Simulation summary

At the DFT (r2SCAN) level, a (10-17)-oriented Mn3VNb2 surface in R-3m shows a workfunction of 3.77 eV.
According to optPBE-vdW, Cd4SeSTe2 in Aem2 has a theoretical electronic band gap of 0.43 eV.
At the r2SCAN shifted to the HSE06 gap level, TiSrLi2O4 in P3_121 shows an E_onset (direct absorption, α = 1/μm) of 6.42 eV, a theoretical offset of the absorption onset above the band gap of 0.50 eV, an E_onset (direct absorption, α = 10/μm) of 6.59 eV, an α_dir(589 nm) of 0.00 per μm and a maximum theoretical PV efficiency for a 0.5-micrometer-thick absorber (direct absorption only) of 0.0 %.
Experiment gives Cu3SbS3 (I-43m) a volume of 19.51 Å³/atom (diffraction). At the hybrid DFT (HSE06) level, Cu3SbS3 in P2_12_12_1 shows an atomic volume of 20.0 Å³ per atom.
According to r2SCAN+U, Sr2NiSe2O6Cl2 in P2_1/c has a Ni quadrupolar coupling magnitude of 16.6 MHz, a maximum nickel nuclear quadrupole resonance (NQR) frequency of 8.31 MHz, a Se-site Vzz of -35.4 ×10²¹ V/m², a (Vxx − Vyy)/Vzz at the Se site of 0.11, a Cl-site Vzz of 7.69 ×10²¹ V/m² and a (Vxx − Vyy)/Vzz at the Cl site of 0.60.
At the LAK level, AgKTe in P6_3/mmc shows a ΔHf of -0.78 eV atom⁻¹.
At the DFT (r2SCAN) level, Ta3K3Si2O13 in P-62m shows an O 2p orbital occupancy per atom of 5.0 and a mean energy of the filled oxygen 2p states measured from the valence band edge of -2.47 eV.
According to r2SCAN+rVV10, a (010)-oriented stannous sulfate surface in P-1 (top layer O, then O and Sn, from the bulk band edges) has a conduction band minimum below the vacuum level of 2.22 eV.